Simulation summary

| Crystal | Space group | System | Method | Remark | Result | expt. |
|---|---|---|---|---|---|---|
| AgAlSe2(101) deposited on MoSe2(0001) | - | - | r2SCAN+rVV10 with HSE06 band edges | - | valence band offset E_v(AgAlSe2) − E_v(MoSe2) -0.520 eV; conduction band offset E_c(AgAlSe2) − E_c(MoSe2) 0.390 eV | - |
| Zr2Si | I4/mcm | - | DFT-r2SCAN | - | mean on-site force constant Φ_ii of Zr 165 N/m; mean on-site force constant Φ_ii of Si 152 N/m | - |
| Tl2MgVF6 | Fm-3m, #225 | - | r2SCAN+U | - | average Bader charge of Tl 0.87 e; average Bader charge of Mg 1.80 e; average Bader charge of V 1.63 e; average Bader charge of F -0.86 e | - |
| Cs2SbH | Pnma, #62 | - | r2SCAN+rVV10 | - | average electron effective mass 0.36 mₑ | - |
| FeOsTe4 | P2/m | - | DFT-r2SCAN | - | m*_DOS (electrons) 2.6 mₑ; N_C (300 K) 1e+20 cm⁻³; energy distance from the lowest conduction band to the next 0.16 eV; effective mass of holes 0.49 mₑ; hole density-of-states effective mass 0.76 mₑ; N_V (300 K) 1.7e+19 cm⁻³ | - |
| chalcopyrite MgGeSb2 | - | - | r2SCAN + spin-orbit coupling | The undoped crystal's own electrons and holes change the coefficient by 10 μV/K or more up to 10¹⁸ per cm³ at 600 K and up to 10¹⁹ at 900 K, and the second set's often at heavier doping and lower temperature too. Those values hang on the gap, and on giving electrons and holes the same relaxation time. r2SCAN usually makes a gap too narrow. HSE06 gives these bands a gap of 0.87 eV | relaxation-time-normalized electrical conductivity of the undoped crystal parallel to the a axis at room temperature 7.9e-06 ×10¹⁸ per Ω m s; relaxation-time-normalized electrical conductivity of the undoped crystal parallel to the a axis at 600 K 0.012 ×10¹⁸ per Ω m s; relaxation-time-normalized electrical conductivity of the undoped crystal parallel to the a axis at 900 K 0.19 ×10¹⁸ per Ω m s; σ_c/τ (undoped, 300 K) 1.2e-05 ×10¹⁸ per Ω m s; σ_c/τ (undoped, 600 K) 0.014 ×10¹⁸ per Ω m s; σ_c/τ (undoped, 900 K) 0.20 ×10¹⁸ per Ω m s | - |
| Pm-3m YZn(100) on Cmcm Sr3Sn2O7(100) | - | - | r2SCAN+rVV10 | - | shortest nearest-neighbor distance across the interface 2.16 Å; interface dipole barrier 2.21 eV | - |
| RaSrBiFeO6 | F-43m, #216 | - | DFT-HSE06 | - | theoretical band gap 1.15 eV | - |
| ScHfTa2C4 | P2/m, #10 | - | DFT-r2SCAN | - | density of states at the Fermi level with spin-orbit coupling 0.19 per eV per atom; cohesive energy with SOC 7.84 eV/atom | - |
| I4/mcm Hf2Si(001) on Pnma PbBr2(100) | - | - | r2SCAN+rVV10 with HSE06 band edges | this method failed a lab check: a barrier's change between two metals on one substrate | E_F − E_v at the interface 2.31 eV | - |
| TlSbTe2 | R-3m | at 4.5 GPa | PET-OMat-S (machine-learned potential) | - | mean atomic volume 30.8 Å³/atom | TlSbTe2 (R-3m) at ambient pressure: volume = 32.93 Å³/atom (diffraction) |
| LiGe2Te3 | C2/m, #12 | - | r2SCAN+rVV10 | - | theoretical density 5.22 g/cc; energy above the convex hull of competing phases 46 meV per atom; E_coh per atom 3.18 eV/atom | - |
| CaLaMnNbO6 | Pc, #7 | - | DFT-r2SCAN | - | K_0 150 GPa | - |
| Ni4Cu4Zn | I4/mmm, #139 | - | DFT-r2SCAN | - | density of states at the Fermi level 0.55 per eV per atom | - |
| HfTaNbSi6 | P2, #3 | - | DFT-PBEsol | - | mean atomic volume 14.8 Å³/atom | - |
| Ba6Mg7 | R-3m, #166 | Pb_Mg defect (3-fold site), 1-in-14 replacement | GAM | - | mean density of states in a window of roughly ±0.4 eV centred on E_F 1.011 states/eV per atom | - |